DFT results

Ru3Rh (P6_3/mmc) | DFT-r2SCAN | ρ × λ (worst axis) 6.04 ×10⁻¹⁶ Ω m²
NaCl-type CrTe | DFT-r2SCAN | mean atomic volume 23.6 Å³/atom [observed: CrTe (P63/mmc): volume = 21.31 Å³/atom (diffraction)]